First-principles data

| Formula | Space group | System | Theory | Remark | Result | experiment |
|---|---|---|---|---|---|---|
| trigonal ordered Mg0.5Hg0.5NiO2 (01-12) | No. 164 | - | r2SCAN+U | - | surface ionization potential 4.94 eV | - |
| TlMnSnBr5 | C2/c | - | r2SCAN+U+rVV10 | - | enthalpy of formation -0.95 eV/atom | - |
| PaOICl | R3m | - | r2SCAN+rVV10 | - | NN Pa–O separation 2.23 Å; NN O–Cl separation 2.97 Å; NN Pa–I separation 3.26 Å | - |
| orthorhombic LaCe3N4 | No. 65 | - | r2SCAN meta-GGA | - | volume per atom 16.9 Å^3/atom | - |
| orthorhombic La3CuGe2 | No. 62 | - | r2SCAN meta-GGA | - | spontaneous magnetization 0.14 T; spin polarisation P(E_F) 62 % | - |
| InGa2N3 | P3m1 | +1.2% biaxial strain in the (0001) plane | ωB97X | - | calculated bandgap 6.21 eV | - |
| monoclinic BaMn(PO4)2 | No. 12 | evaluated at temperature T = 600 K | r2SCAN+U | - | median phonon group velocity (heat-carrying modes, κ_max direction) 2.1 km/s; median heat-carrier lifetime in the most thermally conductive direction 0.49 ps | - |
| rhombohedral ordered Mg0.2Cd0.8S | No. 160 | nitrogen dopant on a sulfur site (NS), position 3a, x/a = 0, y/b = 0, z/c = 0.35 | r2SCAN+rVV10 with HSE06 band edges | further charges may be stable | zero-phonon line energy E_ZPL for capture of an electron by the defect with charge 0 1.82 eV; Franck–Condon shift for electron capture at charge 0 0.57 eV; avg. phonon energy (e⁻ capture at q = 0) 36 meV; lower bound on the HR factor for electron capture at charge 0 16.0; classical electron capture barrier for charge state 0 0.68 eV; emission maximum assuming radiative electron capture by a center of charge 0 1.25 eV | - |
| rhombohedral Np2Ir3Zn | No. 166 | - | r2SCAN meta-GGA | - | absorption cross section per unit volume of a small sphere in water from 400 to 700 nm 11 μm²/μm³; absorption cross section per unit volume of a small sphere in water from 700 to 1350 nm 3.9 μm²/μm³ | - |
| orthorhombic Ca2Ir2Cu | No. 71 | - | PBEsol + SOC | - | Drude plasma energy 4.1 eV; rms Fermi velocity 0.55 ×10⁶ m/s; electron–phonon coupling-weighted log-average phonon energy ħω_log 12 meV; Allen–Dynes root-mean-square phonon frequency ω_2 14 meV; EPC constant λ × second moment of the phonon energy ⟨ω²⟩ 55 meV²; λ-weighted median phonon energy 12 meV | - |
| SrSc2Pt3 | Pnma | (102) surface | r2SCAN meta-GGA | on (102), S next to Sr, H to Pt | final-state energy for H2S dissociation onto adjacent sites (r2SCAN) -2.50 eV | - |
| cubic KTaO3 | No. 221 | - | DFT (PBE) | - | volume per atom 13.0 Å^3/atom | volume 12.69 Å³/atom (298 K, diffraction) |
| Ga3AlSb4 | Cm | - | r2SCAN meta-GGA | - | orientationally averaged effective hole mass (harmonic average) 0.102 m0 | - |
| Ti3SiC | Pnma | (001) surface, 17.6 Å film | r2SCAN+D3(BJ)-ATM | - | E_vac − E_F 4.03 eV | - |
| monoclinic Ag4AuSb | No. 6 | - | r2SCAN meta-GGA | - | Im ε_inter at ħω = 3 eV 8.7; Im ε_inter at ħω = 5 eV 4.3 | - |
| monoclinic ZrSn2SSe5 | No. 8 | nitrogen dopant on a sulfur site (NS), with 25% nitrogen | HSE06+D3(BJ) | - | calculated gap between the highest occupied and lowest unoccupied levels 0.000 eV | - |
| orthorhombic AuSn5 | No. 65 | - | r2SCAN meta-GGA | - | reflectivity (450 nm) 84 %; reflectivity (550 nm) 83 %; reflectivity (633 nm) 82 %; reflectivity (650 nm) 83 % | - |
| rhombohedral Tl2AgSn3S8 | No. 160 | - | HSE06 hybrid DFT | - | magnitude of the largest Ag magnetic moment within atomic spheres 0.22 μB; magnitude of the largest S magnetic moment within atomic spheres 0.12 μB | - |
| rhombohedral WRuNiSi3 | No. 160 | - | HSE06 hybrid DFT | - | calculated bandgap 0.43 eV | - |
| MoPAs | C2/m | Se substituting for P, 1 in 12 | r2SCAN meta-GGA | - | ΔE_sub 0.87 eV | - |
| La3Zn2Sn2 | Immm | - | DFT (PBEsol) | - | bulk modulus K 59 GPa | - |
| trigonal Mg2NbRh3 (0001) | No. 164 | top layer Mg, then Rh | r2SCAN meta-GGA | - | E_vac − E_F 3.57 eV | - |
| Ba3Al2ZrO8 | P-3m1 | - | r2SCAN meta-GGA | - | Bader partial charge averaged over Ba sites 1.57 e; Bader partial charge averaged over Al sites 2.54 e; Bader partial charge averaged over Zr sites 2.67 e; Bader partial charge averaged over O sites -1.56 e | - |
| Lu2Ru2O7 | Fd-3m | Ru 3d5/2 core level | HSE06 hybrid DFT | - | core-level binding energy referenced to the VBM 279.66 eV | - |